Computed values

Measurements on CuFeO(PO4) (Pnma) find a volume of 10.77 Å³/atom (diffraction).
Q: What does r2SCANh give for CuFeO(PO4) (C2/c)?
A: The volume is 11 Å3/atom.

Measurements on Ba2MgO6W (Fm-3m) find a bulk modulus of 137 GPa (powder, high-pressure equation of state).
Q: What does DFT-PBE give for double perovskite Ba$_2$MgO$_6$W (Fm-3m)?
A: The bulk elastic modulus is 122 GPa.

Task: estimate the revTPSS result for collapsed tetragonal CaFe2As2 (I4/mmm).
Answer: DOS within ~0.2 eV of E$_F$ 0.472 states/eV per atom

Q: What does r2SCAN+rVV10 give for TeI6 (P-1)?
A: The density is 4.59 g cm⁻³ and the E$_{coh}$ per atom is 1.59 eV per atom.